First-principles data

glassy SiAlOxNy (Si:Al = 79:21, O:N = 86:14)
functional: r2SCAN meta-GGA
remark: a learned potential made the glass
formation energy per atom (ΔE_f): -2.624 eV per atom

La₂Ir₄InGa₃ (P4̄m2)
functional: r2SCAN meta-GGA
shortest Ir–Ga bond length: 2.49 Å
shortest Ir–In bond length: 2.64 Å
shortest La–Ir bond length: 3.27 Å

Ho₂Nb₃Ge₄ (Pnma)
functional: r2SCAN meta-GGA
average Bader volume per Ho atom: 16.0 Å3
average Bader volume per Nb atom: 16.5 Å3
average Bader volume per Ge atom: 21.6 Å3

Fm-3m AgBr(100) on P4/nmm BaHfN2(001)
functional: r2SCAN+rVV10 with HSE06 band edges
barrier height for holes going from AgBr to BaHfN₂: 0.65 eV
barrier height for electrons going from BaHfN₂ to AgBr: 0.45 eV

TiTaMoMn (P4mm)
functional: r2SCAN meta-GGA
Ti-projected spin moment magnitude from a calculation with spin-orbit coupling: 0.52 μ_B
Ta-projected spin moment magnitude from a calculation with spin-orbit coupling: 0.35 μ_B
Mn-projected spin moment magnitude from a calculation with spin-orbit coupling: 3.09 μ_B

Co₂PtNi₉ (P4/mmm)
functional: DFT-LDA
electronic DOS in a window of about ±0.4 eV centered on the Fermi energy: 1.427 states/eV per atom
spin polarisation near the Fermi level: -59.68 %
highest spin moment of any atom: 1.715 μ_B

MgZn₂Te₃ (Cc), interstitial O (Oᵢ)
functional: the study of a defect (r2SCAN+rVV10, against HSE06's band edges)
mid-gap defect formation energy in the most favourable chemical-potential limit: 2.54 eV
formation energy of the interstitial with the Fermi level at midgap, referenced to the pure element: -1.54 eV

BaSrZrPdO₆ (F4̄3m)
functional: DFT-LDA
remark: doubtful
m_e*: 0.38 m_0

La₄Pd₃Pt (Pmm2)
functional: r2SCAN meta-GGA
11 component of the elastic stiffness tensor in Voigt notation: 101 GPa
12 component of the elastic stiffness tensor in Voigt notation: 61.6 GPa
13 component of the elastic stiffness tensor in Voigt notation: 58.1 GPa
22 component of the elastic stiffness tensor in Voigt notation: 96.3 GPa
23 component of the elastic stiffness tensor in Voigt notation: 72.0 GPa
33 component of the elastic stiffness tensor in Voigt notation: 93.0 GPa

ordered Hf₀.₅Ti₀.₅Fe₂ (F4̄3m)
functional: r2SCAN meta-GGA
remark: doubtful; without LO-TO splitting
ω_max(Γ): 379 1/cm

Tl₄ThTe₄ (C2/m)
functional: r2SCAN shifted to the HSE06 gap + spin-orbit coupling
computed E_onset − E_g: 0.12 eV
photon energy at which the direct absorption coefficient reaches 10 μm⁻¹: 2.01 eV
α_direct at λ = 589 nm: 17 per μm
ideal solar cell efficiency for a 0.5 μm thick absorber with direct absorption only: 27.8 %

BiTaO4 (Pnna)
functional: r2SCAN+D4
lattice parameter along the a axis: 5.644 Å
b lattice parameter: 11.764 Å
length of lattice vector c: 4.969 Å
lab value: a = 5.638, b = 11.773, c = 4.961 Å (diffraction, on the paper's own axes)

Sc₃Pd₂Cu (P4/mmm)
functional: r2SCAN meta-GGA
formation energy: -0.7 eV per atom

LaAl₂Sb (P4/mmm), lattice parameters set to LaSn₂Sb values
functional: HSE06 hybrid DFT
computed VBM–CBM gap: 0.0 eV

TiMnIrGe (F4̄3m)
functional: HSE06 hybrid DFT
computed direct gap E_g^dir: 2.01 eV
computed band gap with SOC: 1.23 eV
computed lowest direct energy gap with spin–orbit effects: 2.00 eV

PrRhSn (P6̄2m)
functional: r2SCAN meta-GGA
centroid of the Pr-projected phonon DOS: 101 1/cm
centroid of the Rh-projected phonon DOS: 111 1/cm
centroid of the Sn-projected phonon DOS: 123 1/cm

La2NiMnO6 (P21/c)
functional: HSE06 hybrid DFT
largest atomic magnetic moment: 2.68 μ_B
saturation magnetic polarisation J_s: 0.50 T
ferromagnetic stabilization energy relative to the lowest competing magnetic order: 25 meV per magnetic atom
lab value: saturation moment per atom = 0.424 μB (polycrystal, magnetisation at 5 K and 5 T); La2NiMnO6 (double perovskite): ordered moment = 3 μB (ceramic, for Mn, neutron diffraction)

LiBa₃NbO₆ (R3̄c)
functional: r2SCAN meta-GGA
atomic volume: 16 Å3/atom

CdInPuBr₆ (P3̄1c)
functional: r2SCAN+U
Br-site V_zz: -14.0 ×10²¹ V/m²
electric field gradient asymmetry η at the bromine nucleus: 0.51
unsigned quadrupole coupling constant (QCC) of Br: 105 MHz
highest nuclear quadrupole resonance frequency of bromine: 54.6 MHz

SnSbAs (P4/nmm)
functional: r2SCAN+rVV10
formation energy: 0.0 eV per atom

thorium monoselenide (100) [Fm3̄m] on a BaZrN₂(001) [P4/nmm] substrate
functional: r2SCAN+rVV10 with HSE06 band edges
remark: this method failed a lab check: a barrier's change between two metals on one substrate
electron barrier height: -0.53 eV
hole barrier height: 2.51 eV

Mg₂CdZn₃O₆ (P3m1), +0.8% (101̄0) biaxial strain
functional: DFT (PBEsol)
remark: doubtful
⟨ε_∞⟩: 4.865
long-wavelength index of refraction (isotropic average): 2.206

BaMn₂P₂ (I4/mmm)
functional: r2SCAN meta-GGA
m_e* (∥ ab): 0.26 m_0
conduction-band effective mass along c: 0.84 m_0

PrAuGe (P63mc), holes
functional: r2SCAN + spin-orbit coupling
remark: The undoped crystal's own electrons and holes change the coefficient by 10 μV/K or more up to 10²¹ per cm³ at 300 K, up to 10²¹ at 600 K and up to 10²¹ at 900 K, and the second set's often at heavier doping and lower temperature too. Those values, of which some even have their sign reversed, hang on the overlap, and on giving electrons and holes the same relaxation time. r2SCAN can close a real gap. In the DFT code and without spin-orbit coupling, HSE06 gives these bands no gap
Seebeck coefficient (1e+18 cm⁻³ doping, 600 K): -12 μV K⁻¹
Seebeck coefficient (1e+19 cm⁻³ doping, 600 K): -12 μV K⁻¹
Seebeck coefficient (1e+20 cm⁻³ doping, 600 K): -11 μV K⁻¹
Seebeck coefficient (1e+21 cm⁻³ doping, 600 K): 1 μV K⁻¹